DFT results

α-cristobalite GeO₂ / PET-MAD-S 1.6 (machine-learned potential) / volume per atom: 15 Å³ per atom; vs experimental value: GeO2 (P42/mnm): volume 9.22 Å³/atom (diffraction)
Ga7AlO12 [P-1] / DFT (r2SCAN) / one-dimensional rms displacement of Ga atoms at 298 K: 0.063 angstrom / one-dimensional rms displacement of Al atoms at 298 K: 0.062 angstrom / one-dimensional rms displacement of O atoms at 298 K: 0.071 angstrom